Calculated properties

According to hybrid DFT (HSE06), MgGd2FeO6 [C2/m] (under 6 GPa pressure) has a maximum local spin moment of 6.854 μB. At the r2SCAN-L level, AgFeO2 [P63/mmc] (spins up-up-down-down) shows a maximum local spin moment of 0.991 μB and a total energy with respect to the ferromagnetically initialised state of 4.127 meV per Fe atom. At the vdW-DF2 level, CsNdO2 [R-3m] (at 2 GPa) shows a maximum local spin moment of 2.852 μB. According to r2SCAN+rVV10, Sr2Mn2OTe2F2 [I4/mmm] has a maximum local spin moment of 4.130 μB. According to hybrid DFT (HSE06), Sr2Cu2CoO2S2 [I4/mmm] has a maximum local spin moment of 2.426 μB. Experimentally, Sr2Cu2CoO2S2 (I4/mmm) has an ordered moment of 3.81 μB (for Co, powder neutron diffraction). At the hybrid DFT (HSE06) level, CrCdO6I [P-31m] shows a maximum local spin moment of 1.912 μB. According to r2SCAN+rVV10, Sr2CoZnO2Te2 [P3m1] has a maximum local spin moment of 2.426 μB. At the TM level, lithium manganese(III) oxide [Fddd] shows a maximum local spin moment of 3.503 μB. When LiMnO2 (Pmmn) is measured, the ordered moment is 3.69 μB (for Mn, at 11 K, by neutron diffraction, on a powder). According to HISS, SrCuO6I [P312] (uniaxial strain ∥ [1-100]: +0.75%) has a maximum local spin moment of 1.152 μB, an energy relative to the unstrained structure of 0.403 meV/atom and a uniaxial stress (+ tensile, − compressive) of 1.279 GPa. According to HISS, a (001) film of Ni2PtF8 (about 8 Å thick (on the ordered crystal's own axes), with Br for the outermost F) has a maximum local spin moment of 1.794 μB. According to HSE12s, europium dicarbide [C2/c] has a maximum local spin moment of 6.916 μB. At the DFT (PBEsol) level, CaVZnF6 [P312] ((0001) in-plane biaxial strain of +1.2%) shows a maximum local spin moment of 2.355 μB, an energy relative to the unstrained structure of 1.007 meV/atom and a mean in-plane stress σ_∥ (positive = tensile) of 1.037 GPa.